Li4Mo3O11 (space group C2, No. 5) was studied in hybrid DFT (HSE06), where its calculated min. direct gap equals 5.50 eV. MoTe2, doped with 10^20 cm⁻³ Nb, grown at 800 °C with anion share 0.3 was studied in r2SCAN, where its base-10 logarithm of the hole concentration per cm³ equals 20.00, its acceptor ionization energy equals 0.0649 eV and its dopant chemical potential relative to saturation equals -0.470 eV. KAcO2 (space group R-3m, No. 166) was studied in DFT (r2SCAN), where its high-frequency dielectric constant equals 3.38. Al4CO4 (space group Cmc21, No. 36) was studied in DFT (r2SCAN), where its ρ equals 2.74 g/cc, its energy relative to the most stable decomposition products equals -2 meV atom⁻¹ and its cohesive energy equals 6.22 eV per atom. Within PBEsol+U+V, MnCrSe2Br (space group Pnma, No. 62) (element: Cr) is found to have an average linear-response Hubbard U of 6.58 eV, a mean extended Hubbard parameter V for metal–ligand pairs (linear response) of 0.38 eV and a PBEsol+U+V d-orbital weight at the VBM of 5 %. Within DFT (LDA), Al3BN2P2 (space group P-4m2, No. 115) (remark: without LO-TO splitting) is found to have a highest optical phonon frequency at Γ of 734 cm^-1. LuCuTe2 (space group P3m1, No. 156) was studied in r2SCAN+D3, where its magnetic moment equals 0.00 μB/atom. ScTiTaO6 (space group C2/m, No. 12) was studied in DFT (PBEsol), where its cell volume per atom equals 11.3 Å3/atom. Mo2TeSSe2 (space group R3m, No. 160) ((2,2) superlattice) was studied in LAK, where its calculated band-gap energy equals 0.00 eV. Li2AlBO4 (space group I-4) was studied in r2SCAN+U, where its cell volume per atom equals 8.6 Å3/atom. Experiment gives Li2AlBO4 (P21/c) a volume of 10.18 Å³/atom (293 K, diffraction). B2 YZn ([001] axis strained uniaxially by +1.5%) was studied in MACE-MPA-0 (machine-learned potential), where its total energy per atom referenced to zero strain equals 0.907 meV atom⁻¹ and its uniaxial stress (tension positive) equals 0.835 GPa. cubic Na3SbSe4 (space group I-43m) was studied in r2SCAN+rVV10, where its effective hole mass mh* along the direction of largest mass equals 1.22 m₀, its DOS effective mass md* for holes equals 2.47 m₀, its separation ΔE between the top valence band and the next lower band at the hole band edge equals 0.00 eV, its smallest separation ΔE_min to the next band for near-edge hole states equals 0.00 eV and its average effective mass of the heavier carrier equals 1.22 m₀. Within rev-vdW-DF2, a sheet of H2NiO2 (space group P-3m1, No. 164) (3-layer slab) is found to have a cleaving energy of 0.55 J/m^2. Within HSE06@PBE, the (11-20) surface plane of trigonal LiNbO3 (5.1 Å thin film) is found to have an E_vac − E_VBM of 7.52 eV. Within DFT (r2SCAN), Mo (-0.8% (001) biaxial strain) is found to have a phonon-limited basal-plane resistivity at room temperature of 5.211 micro-ohm cm, a c-axis electron-phonon resistivity at room temperature of 5.236 micro-ohm cm, an electron-phonon coupling constant λ of 0.419 and a mean free path of electrons at room temperature of 13.43 nm. When Mo (bcc, Im-3m) is measured, the electron–phonon coupling constant is 0.41 (by McMillan's formula, Coulomb pseudopotential taken as 0.13). When unstrained Mo (Im-3m) is measured, the resistivity is 5.2 μΩ cm (bulk) and the resistivity is 5.17 μΩ cm (273 K). Within r2SCAN linear response, Li4FeSb2 (space group P4122, No. 91) (transition: Néel) is found to have a molecular-field Néel point from a linear-response calculation of 648 K, a θCW (linear response) of 212 K, a spin-wave bandwidth (linear response) of 153 meV and a spin-wave velocity (linear response) of 28.2 km s⁻¹.